formula, source, value [cal/mol]
"La (Fm-3m): Activation energy of La self-diffusion in fcc La (positive = barrier); for a vacancy mechanism it is the sum of the La vacancy's formation and migration energies, not the formation energy alone", experimental, 45100
"Y (Im-3m, polycrystal, 1758 K): Enthalpy of bcc yttrium minus that of hexagonal close-packed yttrium (P63/mmc, not fcc, P63/m or Fddd) at their transition, 1485 °C, with no applied pressure; positive means that bcc lies higher (±46 cal/mol)", experimental, 1189
"GaSb (F-43m): Regular-solution interaction parameter W of solid GaAsxSb1-x, with mixing enthalpy W x(1-x) per mole of formula units, a literature value derived from experimental phase-equilibrium data; positive means mixing costs energy", experimental, 4000